Crystal  Space group  System  experimental value  Theory  Result
orthorhombic magnesium silicon nitride  -  -  MgSiN2 (Pna21): smallest direct gap = 6.35 eV (film, optical transmittance)  HSE  calculated minimum vertical gap between the valence and conduction bands 6.01 eV
Sr3Au2In7  R-3m  -  -  r²SCAN  calculated band gap including spin-orbit coupling 0.00 eV
Sc5Ni4Al  P4/mmm  -  -  r²SCAN  partial DOS of Sc 3d states at EF per eV and Sc atom 0.55; partial DOS of Ni 3d states at EF per eV and Ni atom 0.48; partial DOS of Al 3p states at EF per eV and Al atom 0.27
body-centered cubic Ag3PO4(110) deposited on cubic InP(110)  -  -  -  r²SCAN+rVV10 with HSE06 band edges  ΔEv (Ag3PO4 relative to InP) -0.353 eV; ΔEc (Ag3PO4 relative to InP) 0.0344 eV
Hf3Ru2Ni  P4/mmm  -  -  GGA-PBEsol  bulk modulus B0 193 GPa
Hg2SnCl6  C2/c  -  -  r²SCAN+rVV10  principal component of the electric field gradient at the tin site -10.7 ×10²¹ V/m²; η of the EFG at Sn 0.15
K2Na2W3MoO12  Amm2  -  -  r²SCAN+U  average Bader charge of K 0.84 e; average Bader charge of Na 0.91 e; average Bader charge of W 3.01 e; average Bader charge of Mo 2.33 e; average Bader charge of O -1.24 e
L12 Ni3Fe  Pm-3m  +1.5% biaxial strain in the (111) plane  -  EAM (force field)  elastic strain energy 8.696 meV per atom; average of the two in-plane principal stresses (tension taken as positive) 8.196 GPa